Calculations on CuAgLiF4 (I-4, #82) with r²SCAN yield an atomic volume of 13.2 Å³/atom.
Calculations on CuY (Pm-3m) with GGA-PBE yield an atomic volume of 21.1 Å³/atom.
Calculations on Ni2CaP2 (I4/mmm, #139) with GGA-PBEsol yield an atomic volume of 13.8 Å³/atom.
Calculations on C4O2N3Cl3 (C2/m, #12) with r2SCAN+D4 yield an atomic volume of 17.8 Å³/atom.
With EAM (force field), we obtain for bcc Nb (-3% uniaxial deformation along [110]) an atomic volume of 18.0 Å³/atom. Experimentally, unstrained Nb (Im-3m) has a volume of 18.56 Å³/atom (diffraction).
Calculations on LaRbO2 (R-3m, #166) with HSE yield an atomic volume of 19.7 Å³/atom. As measured, it has a volume of 19.82 Å³/atom (diffraction).
With r²SCAN, we obtain for La2CuNiO5 (C2/c) an atomic volume of 12.8 Å³/atom.
Calculations on ordered InP0.5Sb0.5 (P-4m2, #115) with PET-OMAD-S (machine-learned potential) yield an atomic volume of 29.7 Å³/atom.
With GGA-PBE, we obtain for SnAu2BaS4 (C2221, #20) an atomic volume of 26.8 Å³/atom.
With GGA-PBEsol, we obtain for RhPt (I41/amd, #141) an atomic volume of 14.3 Å³/atom.
With HSEsol, we obtain for In2Te3 (Cc) an atomic volume of 35.3 Å³/atom. Experiment gives In2Te3 (F-43m) a volume of 35.18 Å³/atom (diffraction).
With r²SCAN, we obtain for ordered Ba0.5Sr0.5CoO3 (P4/mmm, #123) an atomic volume of 11.5 Å³/atom.